First-principles data

Q: What does r2SCAN+rVV10 with HSE06 band edges give for Fd-3m Bi2Sn2O7(110) on Pca21 ZrO2(110)?
A: The valence band offset ΔEv (positive if lower in ZrO2) is 0.03 eV.

Q: What does DFT (LDA) give for Ni4ZnSb [C2/m, monoclinic]?
A: The mean atomic volume is 11.9 Å³/atom.

Q: What does DFT-r2SCAN give for YbFeRhGe2 [I-4m2, tetragonal]?
A: The magnetization M is 0.00 μ_B/atom.

Task: estimate the DFT-r2SCAN result for SrAgGa4 [Cmcm, orthorhombic].
Answer: 4d orbital population per Ag atom (occupied states) 9.7, band center ε_4d − EF of occupied Ag states -5.68 eV, 4s orbital population per Ga atom (occupied states) 1.3, band center ε_4s − EF of occupied Ga states -5.88 eV, 4p orbital population per Ga atom (occupied states) 2.2 and band center ε_4p − EF of occupied Ga states -3.09 eV

Q: What does DFT-r2SCAN give for Ca2ScSe3 [Fddd, orthorhombic]?
A: The calculated energy band gap is 0.00 eV.

Q: What does DFT-r2SCAN give for SmF3 [Pnma, orthorhombic] (300 K)?
A: The frequency at which the normalised accumulated lattice thermal conductivity reaches 50% is 61 cm-1 and the frequency at which the normalised accumulated lattice thermal conductivity reaches 90% is 180 cm-1.

Q: What does DFT-r2SCAN give for a neutral Ru monovacancy (14-fold site) in Ru3CuAl4 [Pmmm, orthorhombic] (calculated in a cell of 32 atoms)?
A: The maximum change in position of a host atom is 0.074 angstrom.

Task: estimate the r2SCAN+rVV10 result for C7H5FO2 [P21/c, monoclinic].
Answer: electric field gradient Vzz at F 27.6 ×10²¹ V/m² and (Vxx − Vyy)/Vzz at the F site 0.24

Q: What does DFT-r2SCAN give for Rh4Ir [I4/m, tetragonal]?
A: The C16 is -36.3 GPa.

Task: estimate the DFT-r2SCAN result for MnFe2Rh3 [P4/mmm].
Answer: Mn 3d contribution to N(EF) in states per eV per Mn atom 0.11, Fe 3d contribution to N(EF) in states per eV per Fe atom 0.30 and Rh 4d contribution to N(EF) in states per eV per Rh atom 0.097

Q: What does DFT-HSE06 give for BaZnAs [C2/m, monoclinic]?
A: The calculated energy band gap is 0.11 eV.

Q: What does DFT-r2SCAN give for Fe4Co3 [C2/m, monoclinic]?
A: The enthalpy of formation is -0.17 eV/atom.

Q: What does r2SCAN+U give for Lu2V2O7 [P1, triclinic]?
A: The phonon free energy at 50 K is 66 meV atom⁻¹, the phonon free energy at 100 K is 64 meV atom⁻¹, the phonon free energy at 200 K is 54 meV atom⁻¹, the phonon free energy at 298 K is 36 meV atom⁻¹, the phonon free energy at 600 K is -54 meV atom⁻¹ and the phonon free energy at 1000 K is -229 meV atom⁻¹.

Task: estimate the r2SCAN+U result for Rb2CuCoCl6 [C2/m, monoclinic].
Answer: electron effective mass along c 1.4 mₑ, electron effective mass along the b axis 1.7 mₑ and electron effective mass perpendicular to the bc plane 7.2 mₑ

Task: estimate the DFT-r2SCAN result for RuPt4Pd [P4/mmm, tetragonal].
Answer: electronic DOS in a window of about ±0.2 eV centered on the Fermi energy 1.326 states/eV per atom

Task: estimate the r2SCAN+U result for sanguite (KCuCl3).
Answer: enthalpy of formation -1.36 eV/atom
In the lab, KCuCl3 (P21/c) shows a formation enthalpy of -667 kJ/mol (single crystal, 298.15 K).

Task: estimate the optB86b-vdW+SOC result for Co2Pd3Pt3 [Fmmm, orthorhombic].
Answer: electronic DOS in a window of about ±0.4 eV centered on the Fermi energy 1.431 states/eV per atom, largest single-site spin moment (m_max) 1.943 Bohr magnetons and largest orbital moment magnitude on any atom 0.110 Bohr magnetons

Task: estimate the DFT-r2SCAN result for Ti4Mn3Pt [Pmmm, orthorhombic].
Answer: worst-axis ρ0λ 21.4 ×10⁻¹⁶ Ω m² and degree of transport spin polarisation -16 %

Q: What does r2SCAN+rVV10 shifted to the HSE06 gap give for Rb2Pu2TiSe6 [C2/m]?
A: The n(0) is 2.73, the electronic contribution to the dielectric constant is 7.44, the refractive index at a wavelength of 589 nm is 2.33, the static electronic birefringence is 0.726, the Δn(589 nm) is 0.202 and the direct absorption edge (α = 1 μm⁻¹) is 1.26 eV.

Task: estimate the MACE-MPA-0 (machine-learned potential) result for Sc2AsSe [P4/mmm].
Answer: frequency of the lowest Γ-point optical mode (negative values denote imaginary frequencies) 88.16 cm-1

Q: What does DFT-r2SCAN give for Fe4Ni15Rh [P4/mmm, tetragonal]?
A: The plasma energy is 5.39 eV, the square root of the mean-square Fermi velocity is 4.02 ×10⁵ m/s, the figure of merit ρ0λ is 9.88 ×10⁻¹⁶ Ω m², the smallest intraband plasma frequency is 5.10 eV, the max. plasma freq. is 5.53 eV and the ρ × λ (best axis) is 8.87 ×10⁻¹⁶ Ω m².

Q: What does r2SCAN+rVV10 give for C14H18N4Se2 [P-1]?
A: The 2p orbital population per C atom (occupied states) is 2.8, the C 2p-band center vs. VBM (occupied states) is -5.41 eV, the 1s orbital population per H atom (occupied states) is 0.7, the H 1s-band center vs. VBM (occupied states) is -5.79 eV, the 2p orbital population per N atom (occupied states) is 3.3 and the N 2p-band center vs. VBM (occupied states) is -4.22 eV.

Task: estimate the DFT-PBEsol result for Y2AuIr [Fm-3m, cubic].
Answer: C44 41.30 GPa, Poisson's ratio from the Hill-averaged bulk and shear moduli 0.352, speed of sound (longitudinal, polycrystalline) 3.892 km s⁻¹, vt (polycrystal) 1.860 km s⁻¹ and ΘD (elastic) 226.5 K

Q: What does DFT-r2SCAN give for LaAu2Ga [P63/mmc]?
A: The 5d orbital population per La atom (occupied states) is 2.1, the band center ε_5d − EF of occupied La states is -2.89 eV, the 4f orbital population per La atom (occupied states) is 0.2, the band center ε_4f − EF of occupied La states is -2.39 eV, the 5d orbital population per Au atom (occupied states) is 9.5 and the band center ε_5d − EF of occupied Au states is -4.92 eV.

Q: What does DFT-HSE06 give for β-Eu2SiO4?
A: The calculated E_gap with SO coupling is 2.24 eV.
As measured, it has a band gap of 2.5 eV (295 K, optical absorption edge).

Task: estimate the optB88-vdW result for Pd2Sb [Cmc21].
Answer: electronic DOS in a window of about ±0.4 eV centered on the Fermi energy 0.315 states/eV per atom

Q: What does DFT-r2SCAN give for LaPt2Al4Si [P4/nmm, tetragonal]?
A: The real part of the dielectric function at 633 nm is -0.09 and the Im(ε) at 633 nm is 12.

Task: estimate the DFT-r2SCAN result for the (001) surface of La2Al3Ge4 [Cmce] (ending in Al over Ge).
Answer: WF 4.00 eV

Q: What does DFT-r2SCAN give for CoPd3As2 [Ibam, orthorhombic]?
A: The worst-axis ρ0λ is 47.6 ×10⁻¹⁶ Ω m².

Task: estimate the DFT-PBEsol result for InGa3Al2N6 [C222].
Answer: enthalpy of formation -0.74 eV/atom

Task: estimate the r2SCAN+D3(BJ) result for a sheet of TaS5 [P21/m] (1 layer) (remark: doubtful).
Answer: WF 4.93 eV

Task: estimate the r2SCAN+rVV10 result for CuMgHg2GaTe5 [C2221] (temperature: 300).
Answer: largest principal value of the r2SCAN BTE lattice thermal conductivity tensor at 300 K 0.78 W/m-K, direction-averaged phonon thermal conductivity of the isotopically pure crystal at 300 K from the Boltzmann transport equation with r2SCAN 0.64 W/m-K, relative weight of four-phonon processes in the scattering of heat-conducting phonons at 300 K from r2SCAN with van der Waals interactions 36 %, phonon mean free path at 50% cumulative lattice thermal conductivity at 300 K (BTE, r2SCAN) 6.1 nm, aa component of the lattice thermal conductivity tensor at 300 K (BTE with r2SCAN force constants) 0.78 W/m-K and lattice thermal conductivity along the b axis at 300 K (BTE, r2SCAN) 0.35 W/m-K